Calculated properties

compound	space group	system	functional	remark	result	experimental value
Ge4I2Se3	P-3m1	-	r2SCAN+D4	-	theoretical density 5.43 g/cm³; energy relative to competing phases 71 meV per atom	-
VSSe	P3m1	sheet, 1 layer	PBE+D3(BJ)	doubtful	cleavage energy 0.6 J m-2	-
Cl2LiSSb	Cmcm	-	r2SCAN+rVV10	-	calculated smallest direct gap 2.37 eV	-
HfSe4Si	I41/amd	-	r2SCAN meta-GGA	-	me* 0.22 m₀	-
LaSF	P4/nmm	-	r2SCAN meta-GGA	-	theoretical density 5.51 g/cm³; energy relative to competing phases -43 meV per atom; cohesion energy 6.05 eV atom⁻¹	density = 5.54 g/cm³ (tetragonal PbFCl type, 298 K, directly measured, not X-ray)
Sb2Se3 (antimony selenide)	Pnma	nanosheet, 2 layers	PET-MAD-S 1.6+D3(BJ) (machine-learned potential)	-	cleavage energy 0.4 J m-2	-
PZr3	I-4	-	r2SCAN meta-GGA	-	theoretical density 6.37 g/cm³; energy relative to competing phases 27 meV per atom; cohesion energy 6.03 eV atom⁻¹; total DOS at the Fermi energy 0.57 per eV per atom	-
CaO (calcium oxide)	-	-	DFT (PBE)	-	cell volume per atom 14 A^3/atom	volume = 13.97 Å³/atom (293 K, diffraction)
BeSe (beryllium selenide)	P4/nmm	-	rev-vdW-DF2	-	magnetic moment per atom 0.0 μ_B/atom	-
LuYRh2	Fm-3m	-	DFT (PBE)	-	magnetic moment per atom 0.0 μ_B/atom	-
BaLi2Mg2	I4/mmm	-	DFT (PBE)	-	theoretical density 2.16 g/cm³; energy relative to competing phases 76 meV per atom; cohesion energy 1.60 eV atom⁻¹; total DOS at the Fermi energy 0.73 per eV per atom	-
GaIr4LiMn2	R-3m	-	r2SCAN with spin-orbit coupling, self-consistent	-	magnetic anisotropy energy density K calculated self-consistently with r²SCAN 17.72 MJ/m³; magnetocrystalline anisotropy energy (MAE) per magnetic atom from self-consistent r²SCAN calculations 5.882 meV	-
CoBr2 (cobalt(II) bromide)	I-42d	-	r2SCAN+U	-	calculated energy gap 3.2 eV	CoBr2 (P-3m1): band gap = 3.0 eV (film, 1 layer, scanning tunnelling spectroscopy)
Fe2LiP2	I4/mmm	-	DFT (PBEsol)	-	calculated energy gap 0.0 eV	-
As2Au3Rb3	R-3m	-	r2SCAN meta-GGA	-	theoretical density 6.81 g/cm³; energy relative to competing phases -71 meV per atom; cohesion energy 2.86 eV atom⁻¹	-
W2AgPt	Pmm2	on the lattice of W2IrPt	DFT (PBEsol)	-	electrical resistivity at 300 K 20 μΩ-cm	-
Li-S defect in GaN	-	-	VASP (PBE+U)	-	trap level above the valence band edge 0.9679 eV; emitted photon energy hν 1.82 eV; Cn,rad 0.254 10⁻¹³ cm³/s	-
NaGdIn2Br6	C2	-	r2SCAN meta-GGA	-	calculated smallest direct gap 2.27 eV	-
rock salt zirconium carbide	Fm-3m	-	DFT (PBEsol)	-	theoretical density 6.740 g/cm³; mean distance to the closest neighbouring atom 2.334 Å; unit-cell parameter a 4.668 Å; avg. NN distance at the Zr site (6 neighbors) 2.334 Å	density = 6730 kg/m³, a = 4.694 Å
(110)-oriented CuNiSi surface	F-43m	9.5 Å film	DFT (PBE)	-	calculated energy gap 0.0 eV	-
B2EuH2O5	P31m	-	r2SCAN meta-GGA	-	cell volume per atom 8 A^3/atom	-
(101)-oriented BLiO4Si surface	I-4	-	r2SCAN meta-GGA	may be polar	surface formation energy 1.3 J m-2	-
GeO4Ti	Cmcm	-	r2SCAN meta-GGA	-	magnetic moment per atom 0.0 μ_B/atom	-
BiCuF6	R-3	-	r2SCAN meta-GGA	-	theoretical density 7.21 g/cm³; cohesion energy 3.48 eV atom⁻¹	-
RbH (rubidium hydride)	Pm-3m	-	r2SCAN meta-GGA	-	heat of formation -0.2 eV atom⁻¹	RbH (rock-salt, Fm-3m): formation enthalpy = -12 kcal/mol (298 K)
As2S17Zn14	Cm	-	HSE06 hybrid DFT	-	calculated energy gap 2.8 eV	-
Ba2CaReO6	Fm-3m	-	r2SCAN meta-GGA	-	magnetic moment per atom 0.1 μ_B/atom	-
RbNaTa2O6	R3m	-	r2SCAN meta-GGA	-	ε∞ (r2SCAN) 4.75	-
Be2FeZr	R-3m	-	r2SCAN meta-GGA	-	cell volume per atom 13 A^3/atom	-
cubic boron arsenide	F-43m	+1.2% biaxial strain in the (111) plane	PET-OMAD-S (machine-learned potential)	-	average lattice thermal conductivity at 300 K 730.9 W/m-K; lattice contribution to the thermal conductivity normal to the c axis at 300 K 725.1 W/m-K; κph ∥ c at 300 K 742.6 W/m-K; lattice thermal conductivity (κxx + κyy + κzz)/3 at 300 K with one isotope per element 796.0 W/m-K	unstrained BAs (F-43m): thermal conductivity = 1160 W/(m K) (295 K, time-domain thermoreflectance); unstrained BAs (zincblende, F-43m): thermal conductivity = 11.4 W/(cm K), thermal conductivity = 1300 W/(m K) (single crystal, 298 K, nearly defect-free)
ordered ZnS0.5Se0.5	P-4m2	-	Stillinger-Weber (force field)	-	cell volume per atom 21 A^3/atom	-
maricite sodium nickel phosphate	-	-	r2SCAN meta-GGA	-	calculated smallest direct gap 2.63 eV	-